Calculated properties

r2SCANh gives Zn3Ta2O8 in C2/c a magnetic moment of 0.00 μ_B/atom. PBEsol, from the optical spectrum gives tetragonal Tl3Ag2Te6 in I4/mmm (wavelength: 633, thickness: 10) an ω_p,intra of 5.57 eV. r2SCAN predicts that rhombohedral BaTiO3 in R3m (+1.5% biaxial strain in the (0001) plane) has a strain energy of 5.187 meV/atom and an average in-plane stress (tensile positive) of 4.531 GPa. PBE predicts that NaBO2 in Pa-3 has a magnetic moment of 0.00 μ_B/atom. As measured, MoO3 (Pnma) has a surface ionisation energy of 9.5 eV. SCAN gives a free-standing 2D crystal of epsilon-MoO3 (2 layers) a surface ionisation energy of 8.88 eV. HSE (33% exact exchange) predicts that SnSe containing 10^17 Na atoms/cm³, grown at 490 °C and anion richness 1 (0 = anion-poor, 1 = anion-rich) has an acceptor ionisation energy of 0.00300 eV. r2SCAN predicts that IrO2F2 in Cc has a formation energy of -1.07 eV per atom. Experiment gives TaC (Fm-3m) at ambient pressure a Debye temperature of 573 K (from elastic constants, per gram-atom basis, average or preferred value). PET-OMAD-S (machine-learned potential) gives cubic TaC (at 6 GPa) an isotropic aggregate V_P of 6.059 km/s, a polycrystalline shear wave velocity of 3.300 km/s and a θ_D from elastic constants of 496.7 K. r2SCAN predicts that L12 AgAu3 in Pm-3m has a bulk modulus K of 141 GPa. PBEsol gives ScSn in I41/amd a ρ_ph(300 K) along the most conductive axis of 19.49 μΩ-cm, a ratio of the largest to the smallest principal resistivity of 1.36, a Ziman resistivity ρ_e-ph at T = 77 K of 3.26 μΩ-cm, a phonon-limited temperature coefficient of resistivity α (300 K) of 0.365 % per K, an electron momentum relaxation time at 300 K (Drude model) of 24.4 fs and a DFT-PBEsol intraband plasma frequency of 3.07 eV. LDA predicts that a free-standing 2D crystal of hexagonal SiC in P-6m2 (3 layers) has a cleavage energy E_cl of 0.29 J m-2. HSE06 gives monoclinic BiMnSe2I in C2/m a spin-alignment-induced bandgap narrowing in HSE06 of 0.32 eV and a HSE06 band gap in the ferromagnetic state of 1.77 eV. Experiment gives LiCu2Si (Fm-3m) a volume of 12.04 Å³/atom (diffraction). LDA predicts that LiCu2Si in Fm-3m (compare: elements) has a V_0 (LDA) of 11.04 Å³ per atom and an energy of formation ΔE_f (DFT-LDA) of -0.275 eV per atom. optB86b-vdW gives rhombohedral TeI in R-3m a calculated band gap of the free-standing monolayer of 0.67 eV. r2SCAN+rVV10 predicts that monoclinic Cd2P3I in C2/c has a formation energy of -0.33 eV per atom. PBEsol predicts that tetragonal TlMgBi in P4/nmm has a Hill shear modulus of 10.28 GPa, a modulus of elasticity (Hill average) of 27.83 GPa, an elastic stiffness coefficient c11 of 56.38 GPa, an elastic stiffness coefficient c12 of 27.58 GPa, an elastic stiffness coefficient c13 of 19.05 GPa and an elastic stiffness coefficient c33 of 44.12 GPa. r2SCAN gives orthorhombic BaMg2RhH8 in Pmmm a formation energy of -0.42 eV per atom. When MoO2 (P21/c) is measured, the formation enthalpy is -588 kJ/mol (298 K). r2SCAN+rVV10 predicts that monoclinic MoO2 in P2_1/c has a formation energy of -2.16 eV per atom. r2SCAN predicts that rhombohedral Mo3Se2I2 in R3 has a volumetric mass density of 6.56 g/cm^3, a ΔE vs. competing phases of 44 meV/atom and a cohesive energy per atom of 3.97 eV per atom. r2SCAN gives trigonal Li2ZnGe3 in P3m1 a volumetric mass density of 4.84 g/cm^3, a ΔE vs. competing phases of 38 meV/atom, a cohesive energy per atom of 2.93 eV per atom and a density of states at the Fermi level of 0.16 per eV per atom. r2SCAN+rVV10 gives monoclinic Ti3Br8 in C2 an atomic volume of 26.6 Å³ per atom. HSE06 predicts that monoclinic TcO(SO4) in C2/c has an atomic volume of 12.3 Å³ per atom. PBEsol predicts that half-Heusler LiMgSb (temperature: 300, grain: 50) has a phonon thermal conductivity κ_ph in the best heat-conducting direction at 300 K (Boltzmann transport, PBEsol functional) of 9.35 W m⁻¹ K⁻¹, a lattice thermal conductivity along the least conductive direction at 300 K (BTE, PBEsol) of 9.35 W m⁻¹ K⁻¹, a PBEsol-BTE phonon thermal conductivity anisotropy factor (maximum/minimum) at T = 300 K of 1.00, an orientation-averaged κ_ph at 300 K with all elements monoisotopic, from PBEsol Boltzmann transport of 9.49 W m⁻¹ K⁻¹, a phonon ⟨Γ/ω⟩ at 300 K (PBEsol, BTE) of 1.8 % and a phonon mean free path at 50% cumulative lattice thermal conductivity at 300 K (BTE, PBEsol) of 86.1 nm. r2SCAN gives BaCu2Se2 in I4/mmm (-1.5% biaxial strain in the (001) plane) an electron band mass of 0.24 m₀. DD-r2SCANH with spin-orbit coupling gives monoclinic Sr2SiS4 in P2_1 an excess of the smallest direct bandgap over the fundamental bandgap at the DD-r2SCANH level of 0.19 eV. r2SCAN predicts that monoclinic BaPbW2O8 in P2 has an electronic contribution to the dielectric constant from r2SCAN of 4.18. Experimentally, MnB (Pnma) has a Curie-Weiss temperature of 575 K. PBE force theorem predicts that β-MnB (transition: Curie) has a θ_CW (magnetic force theorem) of 1265 K, a force-theorem magnon bandwidth of 476 meV and a D_sw (magnetic force theorem) of 339 meV Å². HSE06 predicts that beta-PtO2 has a calculated minimum direct energy gap of 2.25 eV. r2SCAN predicts that monoclinic V4WO13 in Pm has a formation energy of -2.42 eV per atom. HSE06 gives monoclinic Bi4O5Se in P2/c a calculated bandgap energy of 1.52 eV. CHGNet 0.3.0 (machine-learned potential) predicts that zinc-blende AlAs in F-43m (+0.75% biaxial strain in the (110) plane) has a strain energy of 0.403 meV/atom and an average in-plane stress (tensile positive) of 0.332 GPa. PBE gives B2 AuY in Pm-3m a DOS near E_F (about ±0.2 eV) of 0.598 states/eV per atom and a Fermi velocity averaged over the Fermi surface of 6.060 10⁵ m/s.